DFT results

- Co3AlSi5 (#15): DFT (r2SCAN) nearest neighbours (Co–Si) 2.28 Å, nearest neighbours (Co–Al) 2.34 Å
- SrNi4C2 (#65): DFT (r2SCAN) shear modulus 63.8 GPa, Young's modulus 162 GPa, Poisson ratio 0.27, density 6.71 g/cm³, hydrostatic bulk modulus 116 GPa, universal anisotropy index 0.82
- diamond cubic Si (Fd-3m), Pt on Si's site next to a vacancy of Si: DFT (r2SCAN) binding energy (positive if they attract) (Pt_Si(-1) + v_Si(-1) → Pt_Si–v_Si(-2)) 3.75 eV
- Ba2CoSbO6 (#139), at 300 kelvin: r2SCAN+U lattice thermal conductivity within one 100 nm grain (a) 3.1 W/(m K), lattice thermal conductivity within one 100 nm grain (b) 3.1 W/(m K), lattice thermal conductivity within one 100 nm grain (c) 5.1 W/(m K)
- SrIrPtAl2 (#129): DFT (r2SCAN) elastic constant (C11) 175 GPa, elastic constant (C12) 73.8 GPa, elastic constant (C13) 85.4 GPa, elastic constant (C33) 151 GPa, elastic constant (C44) 44.7 GPa, elastic constant (C66) 47.6 GPa
- BaSrCdAsP (#36): r2SCAN+rVV10 electron density of states mass 0.24 m_e, effective density of conduction states at 300 K 2.9e+18 per cm³, distance to the next conduction band 0.36 eV, hole mass 0.51 m_e, hole density of states mass 0.55 m_e, effective density of valence states at 300 K 1e+19 per cm³
- Y2Co4AlGe3 (#115): DFT (r2SCAN) volume 15.8 Å³/atom
- Na5TaS4Cl2 (#38): r2SCAN+rVV10 distance to the next valence band 0.22 eV
- Cr3Rh2Ir3 (#71): DFT (r2SCAN) calculated band gap with spin-orbit coupling 0.00 eV
- B2 caesium bromide, biaxially strained by -1.6% in the (110) plane: evGW0@r2SCAN calculated band gap 7.32 eV; vs measured: unstrained CsBr (Pm-3m): band gap 7.18 eV
- (10-11) Sn5Te6 surface (#166), top layer half a layer of Sn, then Te, Te, Sn, Te and Sn: r2SCAN+rVV10 surface energy 0.51 J/m2
- Li2PdGe (#216): DFT (r2SCAN) bulk modulus 82 GPa
- ordered Zr0.5Ti0.5SSe (#10), two-dimensional (2D) nanosheet, thickness 1 layer: HSE06+D3(BJ) (remark: doubtful: this k-mesh is coarse for a metal) surface ionization energy 6.02 eV
- ordered ZnS0.5Se0.25Te0.25 (#156): GLLB-SC mean electron mass 0.16 m_e
- Cs2TiO(P2O7) (#62): DFT (r2SCAN) energy above hull 8 meV/atom, cohesive energy 5.41 eV/atom, density 3.54 g/cm³
- RuSiGe (Ge content 37.5%) (#198), random substitutional alloy: hybrid DFT (HSE06) calculated band gap 0.66 eV
- Ca3Ta2O8 (C2/c): DFT (r2SCAN) static permittivity 11.7
- Y2SiO4S (Pbcm): DFT (r2SCAN) elastic constant (C11) 157 GPa, elastic constant (C12) 52.1 GPa, elastic constant (C13) 31.1 GPa, elastic constant (C22) 237 GPa, elastic constant (C23) 57.8 GPa, elastic constant (C33) 225 GPa
- Rb2NaNbOF5 (#107): DFT (r2SCAN) net moment 0.00 μB/atom
- MgCoGa (#74): DFT (r2SCAN) log moment slope with log volume 1.40, hydrostatic bulk modulus 101 GPa
- Pd6B (#15): DFT (r2SCAN) states at the Fermi level 0.55 per eV per atom
- ordered W0.5Mo0.5Te1.5Se0.5 (#187), at 600 kelvin: r2SCAN+rVV10 median speed (heat carriers along the best direction) 2.0 km/s, median lifetime (heat carriers along the best direction) 22 ps
- Zn3GeF8 (Cm), electrons: HSE06 with spin–orbit coupling Seebeck coefficient at 300 K (doping 1e+18 per cm³) -577 μV/K, Seebeck coefficient at 300 K (doping 1e+19 per cm³) -381 μV/K, Seebeck coefficient at 300 K (doping 1e+20 per cm³) -203 μV/K, Seebeck coefficient at 300 K (doping 1e+21 per cm³) -65 μV/K
- Ti13Co8Al9 (#160): DFT (r2SCAN) net moment 0.06 μB/atom
- LaCe2UO8 (#47): r2SCAN+U mean electron mass 11.00 m_e
- MgPd2Al2 (#127): DFT (r2SCAN) wavelength (dip in reflectance) 670 nm, reflectance (dip in reflectance) 51 %
- K2TlTaSe4 (I-42m): TM volume 30.5 Å³/atom
- MnCo3Ni3B3 (#186): DFT (r2SCAN) density 7.83 g/cm³, cohesive energy 5.18 eV/atom, states at Fermi level 0.59 per eV per atom
- La2YScO6 (P21/c), +1.6% biaxial strain in the (001) plane: hybrid DFT (HSE06) lattice constant a 5.849 Å, lattice constant b 6.039 Å, lattice constant c 10.06 Å, density 5.832 g/cm³, mean distance to the nearest neighbour 2.196 Å, shortest distance from Y to its first shell of neighbours 2.243 Å
- C12H11N3O5 (#4): hybrid DFT (HSE06) calculated band gap 3.09 eV
- YSi2 (P6/mmm), +2% uniaxial strain along [0001]: DFT (r2SCAN) volume 19.4 Å³/atom; vs measured: unstrained YSi2 (P6/mmm): volume 17.53 Å³/atom (diffraction)
- Ni7Co (R-3m): DFT (r2SCAN) energy of formation 0.09 eV/atom